DFT results

* Hg1 Zr1 [P4/mmm, No. 123]: DFT (r2SCAN) average volume per atom 21.3 A^3/atom; vs experiment: volume 20.65 Å³/atom (diffraction)
* Se1 Te1 Zn2 [Pmmn, No. 59]: DFT (PBEsol) average volume per atom 20.5 A^3/atom
* Ag1 Ga1 Se2 [R-3m, No. 166]: DFT (LDA) average volume per atom 19.2 A^3/atom; vs experiment: Ag1 Ga1 Se2 (I-42d): volume 24.26 Å³/atom (diffraction)
* WSe4Cl [P-1]: r²SCAN+rVV10 average volume per atom 24.1 A^3/atom
* FeCo2Ni [I4/mmm]: EAM (force field) average volume per atom 11.2 A^3/atom
* Ce4 Cl4 Se3 Te1 [I4mm, No. 107]: SevenNet-l3i5 (machine-learned potential) average volume per atom 25.4 A^3/atom
* C1 Ge12 Y20 [P2/m, No. 10]: DFT (r2SCAN) average volume per atom 24.5 A^3/atom
* TiAu4 [I4/m], +0.5% uniaxial strain along [100]: PET-OMAD-S (machine-learned potential) average volume per atom 16.5 A^3/atom
* Hf1 S2 Se2 Zr1 [C2/m, No. 12]: rVV10 average volume per atom 24.6 A^3/atom
* BaZnW2Te6 [P2]: DFT (r2SCAN) average volume per atom 32.9 A^3/atom
* P1 Sb3 Ti5 [P6_3/mcm, No. 193]: DFT (r2SCAN) average volume per atom 17.6 A^3/atom
* AgCN [R3m], -0.5% biaxial strain in the (11-20) plane: rev-vdW-DF2 average volume per atom 18.4 A^3/atom